First-principles data

When Ce3Ga3Ge2O10S3 (P-62c, #190) is calculated with optB86b-vdW, the lattice parameter along the a axis is 10.119 Å and the c lattice constant is 7.378 Å.

When a substitutional Li impurity at the Ti site (15-fold site) in hexagonal Ti5Si3 (1 in every 20 substituted) is calculated with r²SCAN, the lattice parameter along the a axis is 7.439 Å, the c lattice constant is 5.146 Å, the ⟨dNN⟩ (dopant site, 15-fold coordination) is 3.016 Å and the relative variation of the volume per atom is 0.341 %.

We ran r²SCAN on MoPt2-type VPt2 (Immm) and found that its lattice parameter along the a axis is 2.720 Å, its b-axis lattice constant is 3.795 Å, its c lattice constant is 8.370 Å, its calculated density is 16.95 g/cm^3, its ⟨dNN⟩ is 2.688 Å and its shortest V nearest-neighbour distance is 2.693 Å. Experimentally, it has a = 2.73, b = 3.8, c = 8.323 Å (diffraction, on the paper's own axes).

We ran PBEsol on Ru7Rh5 (P-6m2, #187) and found that its lattice parameter along the a axis is 2.692 Å and its c lattice constant is 25.61 Å.

When BaAuSn3 (I4mm, #107) is calculated with r²SCAN, the lattice parameter along the a axis is 5.061 Å, the c lattice constant is 11.17 Å, the calculated density is 8.017 g/cm^3, the ⟨dNN⟩ is 2.962 Å and the mean separation ⟨d⟩ between tin and its 4 closest neighbors is 2.925 Å. When it is measured, a = 4.997, c = 11.111 Å (293 K, diffraction).

We ran PBEsol on a substitutional Li impurity at the Zn site (9-fold site) in Ba2Zn2Al (C2/m, #12) (1 in every 12 substituted) and found that its lattice parameter along the a axis is 11.40 Å, its b-axis lattice constant is 4.887 Å, its c lattice constant is 11.54 Å, its ⟨dNN⟩ (dopant site, 2-fold coordination) is 2.707 Å and its relative variation of the volume per atom is 1.548 %.

When SnBr2 (C2/m, #12) (8 GPa) is calculated with r²SCAN+rVV10, the lattice parameter along the a axis is 11.67 Å, the b-axis lattice constant is 4.204 Å, the c lattice constant is 9.350 Å, the calculated density is 6.051 g/cm^3, the ⟨dNN⟩ is 2.811 Å and the shortest Sn nearest-neighbour distance is 2.771 Å. When SnBr2 (Pnma) at ambient pressure is measured, the density is 4.92 g/cm³.

When Cs2MgGe3Se8 (P212121, #19) is calculated with revPBE+D3, the lattice parameter along the a axis is 7.638 Å, the b-axis lattice constant is 12.400 Å and the c lattice constant is 17.731 Å. In experiments on it, a = 7.663, b = 12.724, c = 17.772 Å (293 K, diffraction, on the paper's own axes).

We ran r²SCAN on AgCuS (Cmcm, #63) and found that its lattice parameter along the a axis is 3.935 Å, its b-axis lattice constant is 6.766 Å, its c lattice constant is 8.259 Å, its calculated density is 6.146 g/cm^3, its ⟨dNN⟩ is 2.317 Å and its shortest S nearest-neighbour distance is 2.256 Å. In experiments on it, a = 4.06, b = 6.66, c = 7.99 Å (diffraction, on the paper's own axes) and the density is 6.26 g/cm³ (stromeyerite, from X-ray cell).

We ran r²SCAN on ordered Cd0.6Zn0.4Te (R3m, #160) and found that its lattice parameter along the a axis is 4.502 Å, its c lattice constant is 55.58 Å, its calculated density is 5.647 g/cm^3 and its ⟨dNN⟩ is 2.734 Å.

We ran r²SCANh on sulvanite Cu3VS4 and found that its lattice parameter along the a axis is 5.392 Å. Experiment gives it a = 5.37 Å (cubic, primitive cell).

When La4PdAg3 (Pmm2, #25) (biaxial ε∥ = +1.5%, (001) plane) is calculated with r²SCAN, the lattice parameter along the a axis is 4.100 Å, the b-axis lattice constant is 4.966 Å, the c lattice constant is 11.12 Å, the calculated density is 7.230 g/cm^3, the ⟨dNN⟩ is 3.047 Å and the shortest La nearest-neighbour distance is 2.983 Å.

We ran r²SCAN on Mo4Au3O12 (Im-3, #204) and found that its lattice parameter along the a axis is 7.680 Å, its calculated density is 8.554 g/cm^3 and its ⟨dNN⟩ is 2.018 Å.

When V2Pt (Fmmm, #69) is calculated with r²SCAN, the lattice parameter along the a axis is 3.752 Å, the b-axis lattice constant is 3.753 Å, the c lattice constant is 11.89 Å, the calculated density is 11.78 g/cm^3, the ⟨dNN⟩ is 2.653 Å and the minimum atomic pair distance r_min is 2.653 Å.

We ran r²SCAN on ordered SnS1.75Se0.25 (R3m, #160) (3 GPa) and found that its lattice parameter along the a axis is 7.300 Å, its c lattice constant is 17.72 Å, its calculated density is 4.742 g/cm^3, its ⟨dNN⟩ is 2.565 Å, its shortest Se nearest-neighbour distance is 2.664 Å and its maximum distance from Se to its first-shell neighbors is 2.664 Å.

When CePt2 (Fd-3m, #227) is calculated with BEEF-vdW, the lattice parameter along the a axis is 7.850 Å. As measured, it has a = 7.73 Å (MgCu2 type (C15), X-ray diffraction).

We ran r²SCAN on Rb2GeSeTe (P21/m, #11) and found that its lattice parameter along the a axis is 9.139 Å, its b-axis lattice constant is 4.428 Å, its c lattice constant is 10.26 Å, its calculated density is 3.682 g/cm^3, its ⟨dNN⟩ is 2.896 Å and its angle between the a and c axes of the conventional cell is 102.2 deg.

We ran r²SCAN on Pd2Cu2Sn (C2/m) (+1% biaxial strain in the (001) plane) and found that its lattice parameter along the a axis is 8.261 Å, its b-axis lattice constant is 4.069 Å, its c lattice constant is 5.862 Å, its calculated density is 10.27 g/cm^3, its ⟨dNN⟩ is 2.620 Å and its shortest Pd nearest-neighbour distance is 2.688 Å.

When CdSb2 (I4122, #98) (biaxial ε∥ = +0.75%, (110) plane) is calculated with r²SCAN, the lattice parameter along the a axis is 8.731 Å, the c lattice constant is 5.112 Å, the calculated density is 6.067 g/cm^3, the ⟨dNN⟩ is 2.866 Å, the shortest Cd nearest-neighbour distance is 2.927 Å and the maximum distance from Cd to its first-shell neighbors is 2.935 Å.

When wurtzite ZnSe (P63mc, #186) (-0.75% axial strain in the [1-100] direction) is calculated with HSE06, the lattice parameter along the a axis is 4.007 Å, the c lattice constant is 6.613 Å, the calculated density is 5.187 g/cm^3, the ⟨dNN⟩ is 2.462 Å, the shortest Zn nearest-neighbour distance is 2.462 Å and the maximum distance from Zn to its first-shell neighbors is 2.472 Å. Measurements on unstrained ZnSe (hexagonal, P63mc) find a = 3.996, c = 6.54 Å. Measurements on unstrained ZnSe (wurtzite, P63mc) find a density of 5.266 g/cm³.

When CePO4 (P21/c, #14) is calculated with PBEsol, the lattice parameter along the a axis is 6.428 Å, the b-axis lattice constant is 7.003 Å, the c lattice constant is 8.167 Å and the lattice angle β is 126.14 deg. Experimentally, CePO4 (P21/c) has b = 7.016 Å (diffraction, on the paper's own axes).

We ran PBEsol on a film, in (001) orientation, of Cu2Al (~8 Å thick ({0001} of the parent hexagonal lattice)) and found that its lattice parameter along the a axis is 4.416 Å, its b-axis lattice constant is 7.874 Å, its ⟨dNN⟩ is 2.539 Å and its vertical height h between the lowest and highest atoms is 6.645 Å.

We ran r²SCAN on TaNiB (Cmcm, #63) (8 GPa) and found that its lattice parameter along the a axis is 3.233 Å, its b-axis lattice constant is 13.10 Å, its c lattice constant is 3.026 Å, its calculated density is 12.98 g/cm^3 and its ⟨dNN⟩ is 2.119 Å.

When ordered HgSn0.5Ge0.5P2 (I-4, #82) is calculated with HSE06, the lattice parameter along the a axis is 5.812 Å, the c lattice constant is 11.28 Å, the calculated density is 6.241 g/cm^3, the ⟨dNN⟩ is 2.420 Å and the mean separation ⟨d⟩ between mercury and its 4 closest neighbors is 2.560 Å.